Computed values

Formula  Symmetry  System  experiment  Theory  Average volume per atom [A^3/atom]
tetragonal PrMo2Si2C  P4/mmm  -1.5% biaxial strain in the (001) plane  unstrained PrMo2Si2C (P4/mmm): volume = 16.01 Å³/atom (295 K, diffraction)  vdW-DF3-opt1  15.7
trigonal Cd4Hg2STe5  P3m1  -  -  Stillinger-Weber (force field)  32.2
rhombohedral Co5AlSi2  R-3m  -  -  r2SCAN  10.7
orthorhombic Cr2CuAs2  Immm  -  -  r2SCAN+rVV10  15.4
tetragonal Cs2UI5Cl  I4mm  -  -  r2SCAN+U  47.2
orthorhombic Ga3SiCN3  Pmn21  -  -  r2SCAN  11.1
triclinic Cu5Te2F  P1  -  -  r2SCAN+rVV10  17.1
rhombohedral Ba2Ca2Mg15  R-3m  -  -  r2SCAN  28.4
cubic AlN  F-43m  +1.5% uniaxial strain along [111]  unstrained AlN (P63mc): volume = 10.43 Å³/atom (diffraction)  PBEsol  10.6
tetragonal V5Cr4Ga  P4/mmm  -  -  r2SCAN  13.1
tetragonal Y2Co3NiAs4  P-4m2  -  -  r2SCAN  15.6
orthorhombic Nb3CN2  Amm2  -  -  r2SCAN  11.7